Simulation summary

compound & space group & case & functional & E$_{f}$ [eV atom⁻¹] & experiment \\
\hline
LiLaPtIn$_{3}$ & Cmcm, no. 63 & ISPIN = 1 & r2SCAN & -0.65 & - \\
Ag3Te2 & P4/nmm & - & r2SCAN & -0.04 & - \\
Cs$_{2}$Al$_{2}$As$_{2}$O$_{7}$ & Imm2, no. 44 & - & r2SCAN & -2.31 & - \\
Hg3ZrF10 & Cmcm & - & PBE0 & -2.32 & - \\
BaSrMo$_{2}$O$_{6}$ & P4/mmm, no. 123 & ISPIN = 1 & r2SCAN & -2.62 & - \\
Mg$_{2}$Ni$_{3}$N & R$\bar{3}$m, no. 166 & - & r2SCAN & 0.18 & - \\
rubidium tungstate & Cmcm, no. 63 & - & r2SCAN & -2.35 & - \\
Ag2InAu & P4/mmm & - & PBE & -0.09 & - \\
Np$_{3}$Ni$_{20}$B$_{6}$ & Fm$\bar{3}$m, no. 225 & - & r2SCAN & -0.29 & - \\
O3-type sodium chromite & - & - & r2SCAN+rVV10 & -2.33 & formation enthalpy -876.5 kJ/mol, or -2.271 eV/atom (298 K, Kubaschewski's thermochemical tables) \\
CuI$_{5}$Br$_{4}$ & I$\bar{4}$, no. 82 & - & r2SCAN+rVV10 & -0.02 & - \\
iron(II) chromate & I$\bar{4}$m2, no. 119 & - & r2SCAN+U & -1.57 & - \\